According to r2SCAN meta-GGA, greenockite (cadmium sulfide) (-2% uniaxial deformation along [0001]) (remark: without LO-TO splitting) has a highest optical phonon frequency at Γ of 298 cm-1. In the lab, CdS (F-43m) shows a highest zone-centre phonon of 246 cm⁻¹ (film, 4.1 nm, 100 K, in situ resonant Raman). At the mBEEF level, Ta2Ru4CoNi intermetallic [P4/mmm, tetragonal] shows a volume per atom of 13.4 Å3/atom. According to r2SCAN meta-GGA, ScZr6N8 [Fm-3m] has an electrical resistivity at 300 K of 18.2 μΩ·cm. According to r2SCAN+rVV10 shifted to the HSE06 gap, the cesium cerium erbium selenide Cs3CeEr3Se8 [R-3m, rhombohedral] (remark: 4f levels left out) has a calculated onset energy in excess of the band gap Eg of 0.37 eV, an energy at which direct absorption first reaches 10 per micrometre of 2.54 eV, a direct absorption coefficient at 589 nm of 0.24 per μm and an ideal PCE at 0.5 μm absorber thickness (direct transitions only) of 15.4 %. According to r2SCAN+rVV10, CsCoScTe3 [Cmcm] has an electron band mass of 1.60 m_0. According to r2SCAN meta-GGA, TiNbRhIr intermetallic [I-4m2, tetragonal] has an average atomic basin volume of titanium from Bader analysis of 9.4 Å³, an average atomic basin volume of niobium from Bader analysis of 13.2 Å³, an average atomic basin volume of rhodium from Bader analysis of 17.7 Å³ and an average atomic basin volume of iridium from Bader analysis of 21.1 Å³. At the PBE0 level, a C dopant on an O site neighboring a F dopant on an O site (CO–FO) in bixbyite indium oxide shows a binding energy Eb (C_O²⁺ + F_O⁺ -> (C_O–F_O)³⁺, energy released on pairing) of -0.26 eV. According to r2SCAN meta-GGA, As2 Ga2 P1 Sb1 [P3m1, trigonal] has an electronic density of states near the Fermi level (within about 0.4 eV) of 0.247 states/eV per atom. According to r2SCAN meta-GGA, the lithium titanium nitride Li2TiN2 [P-3m1, trigonal] (+1.2% uniaxial deformation along [1-100]) (remark: doubtful: two programs disagree under PBEsol) has a static k value of 255.7. At the r2SCAN+D4 level, a Se dopant on a Br site (SeBr) (3-fold site) in cesium lithium bromide Cs3Li2Br5 [Cm, monoclinic] (substitution level 1/15) shows a substitution energy E_sub of 2.84 eV. According to r2SCAN+D4, ZrTe5 [Cmcm] (no spin) has a ΔEf of -0.58 eV atom⁻¹. According to r2SCAN meta-GGA, MnNiPdGa [F-43m] has a 3d-projected local density of states at the Fermi level per eV per manganese atom of 0.31, a 3d-projected local density of states at the Fermi level per eV per nickel atom of 0.87, a 4d-projected local density of states at the Fermi level per eV per palladium atom of 0.32, a 4s-projected local density of states at the Fermi level per eV per gallium atom of 0.063 and a 4p-projected local density of states at the Fermi level per eV per gallium atom of 0.47.